Task: give the experimental result for Gd3Sc2Ga3O12 (garnet, Ia-3d, Z = 8).
Answer: volume of the unit cell 1967 Å³

Task: give the experimental result for UFeS3 (Cmcm, Z = 4, 80 K, diffraction).
Answer: volume of the unit cell 381.3 Å³